Reported measurements

composition, source, unit cell volume [Å³]
"RbSm2CuS4 (Cmcm, 32 atoms per cell, diffraction)", measured, 773
"NdCu4Au (F-43m, Z = 4, polycrystal, 295 K, powder X-ray diffraction)", measured, 373
"Sb2O3 (senarmontite, Fd-3m, Z = 16, single crystal, X-ray diffraction)", measured, 1390
"Ba3Ga2P6H6O18 (R-3, hexagonal axes, Z = 6, 293 K, diffraction)", measured, 2710